Computed values

When a missing Si atom (v_{Si}) in 3C-SiC (at the defect's most favorable μ limit) is calculated with r2SCAN with HSE06 band edges (remark: further charges may be stable), the formation energy at the VBM for charge state +2 is 3.04 eV. When tetragonal Al5 Hf2 Si1 [P-4m2] is calculated with r²SCAN, the ρ_0λ is 28.3 10⁻¹⁶ Ω m², the ρλ along the best axis is 24.7 10⁻¹⁶ Ω m², the resistivity times electron mean free path along the axis where the product is largest is 40.1 10⁻¹⁶ Ω m² and the spin polarization P of the electric current (P < 0 for minority spin) is 0.00 %. When the monoclinic As1 Np1 Se1 (001) surface [P21/m] (terminated by Se over Np) is calculated with r²SCAN, the workfunction is 5.0 eV. We ran r²SCAN on tetragonal Co2 N1 P1 V3 [P4/mmm] and found that its maximum magnetic moment on an individual atom is 1.38 μ_B, its magnetization is 0.56 T and its magnitude of the spin polarization at the Fermi level is 7 %. When orthorhombic Cu1 Ir1 Pd1 S4 [Imma] is calculated with r²SCAN, the reflectivity (450 nm) is 37 %, the reflectivity (550 nm) is 34 %, the reflectivity (633 nm) is 39 % and the reflectivity (650 nm) is 39 %. We ran r2SCAN+rVV10 on the (001) surface of RhBi3 [Pnma] and found that its specific surface energy is 0.4 J m⁻². When orthorhombic Cu2 Hf3 Ni1 [Cmmm] is calculated with r²SCAN, the worst-axis ρ_0λ is 10.9 ×10⁻¹⁶ Ω m² and the transport spin polarisation is -13 %. We ran r2SCAN0 on tetragonal Al1 Ga1 Na2 O4 [I-4] and found that its calculated minimum direct band gap is 6.517 eV. We ran r2SCAN with HSE06 band edges on As on Ge's site in Ru2Ge3 [Pbcn] (site 8d at 0.07 0.22 0.96, in the growth that favours it most) and found that its formation energy at the VBM for charge state +1 is 0.01 eV and its formation energy at the VBM for charge state 0 is 0.88 eV. We ran HSE06 with spin–orbit coupling on p-type carriers in wurtzite InSb and found that its absolute Seebeck coefficient S(T = 600 K) at doping level N = 1e+18 cm⁻³ is -13 μV/K, its absolute Seebeck coefficient S(T = 600 K) at doping level N = 1e+19 cm⁻³ is 252 μV/K and its absolute Seebeck coefficient S(T = 600 K) at doping level N = 1e+20 cm⁻³ is 128 μV/K. We ran GGA-PBEsol on orthorhombic Ag1 Mg1 Pd1 Pt1 [Pmmm] and found that its V/N is 15 A^3/atom. We ran r2SCAN and HSE06 on monoclinic Ba1 Co1 N3 [C2/m] and found that its wavenumber of the highest-lying longitudinal polar phonon is 1932 cm-1. When cubic Br6 H8 Hf1 N2 [Fm-3m] (element: N, hole: whole) is calculated with r2SCAN, with a whole hole, the first inflection point of the N K-edge with a full core hole is 405.2 eV, the position of the lowest-energy peak in the nitrogen K-edge X-ray absorption spectrum calculated with a full 1s core hole is 405.6 eV, the N K-edge XANES first-peak cross section (full core hole) is 10.336 Mb and the photon energy of the most intense N 1s NEXAFS resonance with a full core hole is 405.6 eV. We ran r²SCAN on hexagonal Mg1 S2 Zr1 [P63/mmc] and found that its r2SCAN-calculated ε_inf is 12.79. We ran r²SCAN on cubic Ho1 Pt2 [Fd-3m] and found that its density of states at the Fermi level is 0.49 per eV per atom. When tetragonal Br2 Ca2 Cu2 O4 Yb1 [I4/mmm] is calculated with r2SCAN+rVV10, the electronic density of states N(E_F) with SO coupling is 0.59 per eV per atom. When cubic Cu1 In1 Pt1 Ti1 [F-43m] is calculated with r²SCAN, the electronic density of states N(E_F) with SO coupling is 0.41 per eV per atom. We ran HSE06 with spin–orbit coupling on n-type carriers in β-K2Te2 and found that its absolute Seebeck coefficient S(T = 300 K) at doping level N = 1e+18 cm⁻³ is -389 μV/K, its absolute Seebeck coefficient S(T = 300 K) at doping level N = 1e+19 cm⁻³ is -201 μV/K and its absolute Seebeck coefficient S(T = 300 K) at doping level N = 1e+20 cm⁻³ is -68 μV/K. We ran r²SCAN on amorphous Mo58N24Si12B6 (remark: a learned potential made the glass) and found that its harmonic heat capacity at 100 K is 0.158 J/g·K, its harmonic heat capacity at 150 K is 0.225 J/g·K, its harmonic heat capacity at 200 K is 0.270 J/g·K, its harmonic heat capacity at 250 K is 0.301 J/g·K, its harmonic heat capacity at 300 K is 0.323 J/g·K and its harmonic heat capacity at 400 K is 0.350 J/g·K. Experiment gives unstrained Au3In (Pmmn) a volume of 17.98 Å³/atom (diffraction). When ε-Au3In (-2% uniaxial deformation along [001]) is calculated with r²SCAN, the V/N is 18 A^3/atom. We ran r²SCAN on tetragonal As1 Ir1 La1 [I41md] (-3% uniaxial deformation along [100]) and found that its E(ε) − E(0) is 4.997 meV/atom and its longitudinal stress in uniaxial tension (+) or compression (−) is -2.562 GPa. We ran HSE06 with spin–orbit coupling on p-type carriers in rock salt CaS [Fm-3m] and found that its max. power factor/τ (Seebeck magnitude ≥ 100 μV/K, T = 300 K) is 8.3 ×10¹⁰ W/(m K² s). We ran r²SCAN on 9R-BaRuO3 [R-3m] and found that its slope of E_g versus pressure is -13.4 meV/GPa, its calculated volume deformation potential of the band gap a_V is 1.53 eV, its calculated V(∂E_g^dir/∂V) is 0.57 eV, its volume dependence of the magnetic moment, ∂ln m/∂ln V is 1.22 and its hydrostatic bulk modulus is 114 GPa. We ran r2SCAN+rVV10 with HSE06 band edges on PrHg(100) on nickel oxide (100) (remark: this method failed a lab check: a barrier's change between two metals on one substrate; 4f levels left out) and found that its electron Schottky barrier is 2.41 eV and its hole Schottky barrier is 2.22 eV. When SnGe3Pb6 [Imm2] is calculated with GGA-PBEsol, the density of states within about 0.2 eV of the Fermi energy is 0.210 states/eV per atom. When tetragonal Ag2 Ca5 Ga1 [I4/mcm] is calculated with r²SCAN, the E_f is -0.3 eV/atom. When rhombohedral Cu1 Ge1 Sb1 Te1 [R3m] (cell parameters taken from CuGeAsTe) is calculated with r²SCAN, the mean nearest-neighbour (NN) spacing is 2.474 angstrom and the ⟨d⟩ from the Sb site to its 4 NNs is 2.584 angstrom. We ran r²SCAN on tetragonal Be1 Na2 Se4 Si1 [I-4] and found that its E_above_hull is 26 meV/atom, its cohesive energy (E_coh) is 3.56 eV/atom and its calculated density is 3.53 g/cm^3. When orthorhombic Al2 S3 [Fddd] is calculated with r²SCAN, the average volume of aluminum atoms by Bader partitioning is 4.7 Å³ and the average volume of sulfur atoms by Bader partitioning is 26.7 Å³. We ran r²SCAN on monoclinic In2 Ir1 La4 [C2/m] and found that its N_5d(E_F) of La in states/(eV·La atom) is 1.02, its N_4f(E_F) of La in states/(eV·La atom) is 0.11, its N_5d(E_F) of Ir in states/(eV·Ir atom) is 0.24, its N_5s(E_F) of In in states/(eV·In atom) is 0.035 and its N_5p(E_F) of In in states/(eV·In atom) is 0.84. When trigonal O9 Sr3 Ti2 Zr1 [P-3m1] (+1.2% biaxial strain parallel to (0001)) is calculated with r²SCAN (remark: without LO-TO splitting), the highest optical phonon frequency at Γ is 832 cm-1. When tetragonal Al1 Ga1 Hg1 Se4 [I-4] is calculated with r2SCAN+rVV10, the magnitude of the Al quadrupole coupling constant is 2.06 MHz, the highest Al NQR frequency is 0.618 MHz, the principal EFG component V_zz at the Se site is -15.9 ×10²¹ V/m² and the (V_xx − V_yy)/V_zz at the Se site is 0.51.